Simulation summary

PBEsol+DMFT run on AgNi2Si [No. 140] finished: electronic heat capacity coefficient γ = 5.016 mJ/(mol K²)
PBEsol+DMFT run on TaNbWSi6 [No. 42] finished: electronic heat capacity coefficient γ = 5.652 mJ/(mol K²)
PBEsol+DMFT run on Ti2Se [No. 194] finished: electronic heat capacity coefficient γ = 5.208 mJ/(mol K²)
PBEsol+DMFT run on Ni4BC [P4/mmm], on the lattice of Ag4BC finished: electronic heat capacity coefficient γ = 12.060 mJ/(mol K²)
PBEsol+DMFT run on MoP [No. 187] finished: electronic heat capacity coefficient γ = 2.012 mJ/(mol K²); vs experiment: Sommerfeld coefficient = 2.38 mJ/(mol K²) (from the heat capacity, on a single crystal)
PBEsol+DMFT run on VPt2S6 [No. 164] finished: electronic heat capacity coefficient γ = 37.953 mJ/(mol K²)
PBEsol+DMFT run on FePdP [No. 129] finished: electronic heat capacity coefficient γ = 12.372 mJ/(mol K²)
PBEsol+DMFT run on Ni2In [No. 227] finished: electronic heat capacity coefficient γ = 17.217 mJ/(mol K²)
PBEsol+DMFT run on Hf2MnCo3 [No. 166], biaxial ε∥ = -1.5%, (0001) plane finished: electronic heat capacity coefficient γ = 44.598 mJ/(mol K²)
PBEsol+DMFT run on Cu3AsS4 [Pmc21] finished: electronic heat capacity coefficient γ = 16.704 mJ/(mol K²)
PBEsol+DMFT run on Mn5Cu [Cmmm] finished: electronic heat capacity coefficient γ = 47.772 mJ/(mol K²)
PBEsol+DMFT run on Pd2NiSi4 [No. 12], +0.8% [100] uniaxial strain finished: electronic heat capacity coefficient γ = 5.530 mJ/(mol K²)
PBEsol+DMFT run on Hf2MoCN2 [No. 44] finished: electronic heat capacity coefficient γ = 5.502 mJ/(mol K²)
PBEsol+DMFT run on D022 TaPd3 [I4/mmm] finished: electronic heat capacity coefficient γ = 3.224 mJ/(mol K²)
PBEsol+DMFT run on FePtCo2Mn8 [No. 6] finished: electronic heat capacity coefficient γ = 112.49 mJ/(mol K²)
PBEsol+DMFT run on Fe3ZnC [No. 221] finished: electronic heat capacity coefficient γ = 87.00 mJ/(mol K²)